Simulation summary

tetragonal BiLaOS2 by r²SCAN+rVV10 shifted to the HSE06 gap → computed excess of the optical onset over the energy gap 0.00 eV, photon energy hν at the 10 per micron onset of direct absorption 1.76 eV, direct absorption coefficient at 589 nm 33 per μm, limiting efficiency of a 0.5-micrometre-thick solar cell based on the direct absorption spectrum 32.8 %
cuprite red copper oxide by r²SCAN+rVV10 → κ_ph,a (300 K, r2SCAN BTE) 3.48 W m⁻¹ K⁻¹, lattice thermal conductivity along the b axis at 300 K (BTE, r2SCAN) 3.48 W m⁻¹ K⁻¹, c-axis κ_lat at 300 K from first-principles Boltzmann transport (r²SCAN) 3.48 W m⁻¹ K⁻¹, κ-weighted median phonon MFP (r2SCAN, BTE, 300 K) 5.8 nm, directionally averaged lattice thermal conductivity κ_l at 300 K for a monoisotopic composition (Peierls–Boltzmann equation, r2SCAN) 3.52 W m⁻¹ K⁻¹, four-phonon contribution to the total scattering rate of heat-carrying phonons at 300 K (BTE, r2SCAN) 26.4 % [experimental value: thermal conductivity 5 W/(m K) (300 K), thermal conductivity 5.58 W/(m K) (cuprite, 299 K)]
La4N2O (space group I4/mmm) by r2SCAN meta-GGA → formation enthalpy -1.73 eV/atom
RbAlSi3O8 (space group P-1), (100) surface by r2SCAN meta-GGA → surface formation energy 1.06 J/m^2
AlLaMgPd2 (space group P4/nmm) by r2SCAN meta-GGA → shear modulus μ 19 GPa, E-modulus 54 GPa
Ca4Te2SeS (space group P2/m) by r²SCAN+rVV10 → constant-volume specific heat (Cv, 298 K) 0.361 J g⁻¹ K⁻¹
HfNb2CN2 (space group Immm) by PET-OMat-S (machine-learned potential) → G_H 116.2 GPa, Young's modulus E in the Hill approximation 303.9 GPa, Poisson's ratio ν_H in the Hill approximation 0.308, longitudinal wave speed c_L in a polycrystal 6.550 km/s, speed of sound (shear waves, polycrystal) 3.451 km/s, θ_D from the mean sound velocity 509.4 K
Rh6IrPd (space group C2/m) by r2SCAN meta-GGA → volume 13.9 Å³ per atom
CaCo6Sb4 (space group P-6m2), 121Sb Mössbauer parameters by r2SCAN meta-GGA → mean isomer shift δ with respect to InSb 1.97 mm/s
AsAuTe (space group Pca21), hole-type charge carriers by r²SCAN+SOC (remark: The undoped crystal's own electrons and holes change the coefficient by 10 μV/K or more up to 10¹⁸ per cm³ at 600 K and up to 10¹⁹ at 900 K, and the second set's often at heavier doping and lower temperature too. Those values, of which some even have their sign reversed, hang on the gap, and on giving electrons and holes the same relaxation time. r2SCAN usually makes a gap too narrow. HSE06 gives these bands a gap of 0.72 eV) → S at carrier concentration 1e+18 cm⁻³ and T = 900 K -24 uV/K, S at carrier concentration 1e+19 cm⁻³ and T = 900 K 232 uV/K, S at carrier concentration 1e+20 cm⁻³ and T = 900 K 302 uV/K, S at carrier concentration 1e+21 cm⁻³ and T = 900 K 136 uV/K
IrRu (space group P-3m1) by HSEsol → volume 13.4 Å³ per atom
MgPt9Zr2 (space group P4/mmm) by r2SCAN meta-GGA (remark: metallic, and in good metals electrons carry most of the heat) → B/G ratio 2.31, speed of sound (longitudinal) 4.58 km/s, v_t 2.40 km/s, v_m 2.68 km/s, T_D 318 K, glass limit of κ_lat 0.83 W m⁻¹ K⁻¹